Calculated properties

HSE06 run on CoS [C2/m] finished: computed band gap = 0.93 eV
HSE06 run on wurtzite-stannite Cu2CdGeS4 finished: computed band gap = 1.79 eV; vs measured: band gap = 2.05 eV (orthorhombic wurtzite-like, quoted from earlier experiment)
WC run on tetragonal YNi2GeSb [#107] finished: computed band gap = 0.00 eV
HSEsol run on orthorhombic Sc3Al2N5 [#71] finished: computed band gap = 1.56 eV
PBEsol-1/2 run on orthorhombic CsPbI2Br [#62], r2SCAN+rVV10 optimized structure finished: computed band gap = 3.14 eV
DD-RSH-CAM with spin-orbit coupling run on stannite CuZn2InS4 [#121] finished: computed band gap = 2.70 eV
r2SCAN run on cubic ScZn3 [#221] finished: computed band gap = 0.00 eV
r2SCAN run on trigonal YHf2N3 [#164], ε_[0001] = -2%, uniaxial finished: computed band gap = 0.00 eV
HISS run on monoclinic Zn2GaAl [#12] finished: computed band gap = 0.00 eV
HSE06 run on tetragonal YIrRh2C [#123] finished: computed band gap = 0.00 eV
GW (G0W0@r²SCAN) run on tetragonal Al4NP3 [#115], using the Ga4NP3 cell parameters finished: computed band gap = 2.05 eV
PBEsol0 run on AuAgCl6 [P312], +1.5% biaxial strain in the (0001) plane (remark: doubtful) finished: computed band gap = 1.78 eV
HSE06 run on Ac3SbTe3 [P213] finished: computed band gap = 1.37 eV
HSE06 run on Zn5Se4S [R3m] finished: computed band gap = 2.50 eV; vs measured: ZnS0.2Se0.8 (P63mc): band gap = 2.84 eV (nanostructure, UV-vis absorption edge)
HSE06 run on Cs2HgTl2Te2 [C2/m] finished: computed band gap = 0.95 eV
HSE06 run on K2SiAs2 [Ibam] finished: computed band gap = 1.72 eV
AM05+SOC run on TiCo3 [Fm-3m] finished: computed band gap = 0.00 eV
LDA run on InBiSe2 [R3m], R3m order with 40% unlike pairs finished: computed band gap = 0.72 eV
r²SCAN+U run on MgMn4O4F6 [P1] finished: computed band gap = 1.87 eV
HSE12 run on MgMoN2 [P-6m2] finished: computed band gap = 0.00 eV
r2SCAN run on cubic Ca6Mg2C [#225] finished: computed band gap = 0.00 eV
HSE06 run on monoclinic C12H22O2 [#4] finished: computed band gap = 5.99 eV
GW (G0W0@r²SCAN) run on alumotantite (AlTaO4) finished: computed band gap = 5.50 eV
HSE06 run on monoclinic NH4ScAs2O7 [#14] finished: computed band gap = 5.89 eV
HSE06 run on Ga5PAs4 [Imm2] finished: computed band gap = 1.63 eV; vs measured: GaP0.2As0.8 (alloy, F-43m): band gap = 1.65 eV (300 K, direct, electroreflectance)
HSEsol+SOC run on monoclinic CdHg3O4 [#6], +1% equibiaxial strain in (010) finished: computed band gap = 1.24 eV
rSCAN run on orthorhombic WAlO4 [#65], +2.4% equibiaxial strain in (010) finished: computed band gap = 0.00 eV
HSE06 run on C10H16N4Se3 [P21] finished: computed band gap = 3.09 eV
r²SCANh run on monoclinic SrC2N4H2 [#15] finished: computed band gap = 5.35 eV
HSE06 run on Ge4C [R-3m], (11-20) surface, 3.7 Å film finished: computed band gap = 0.00 eV
HSE06 run on rhombohedral CdGa4Sb4S [#160], ε_[11-20] = +2.4%, uniaxial finished: computed band gap = 0.63 eV
r2SCAN run on orthorhombic Sc2CrTeO8 [#65] finished: computed band gap = 0.55 eV